1. VMn2Zn (space group P4/mmm): r2SCAN volume 14.1 Å³ per atom
2. ZrS (zirconium monosulfide) (space group P4/nmm): HSE06 volume 17.7 Å³ per atom [measured: volume = 19.88 Å³/atom (diffraction)]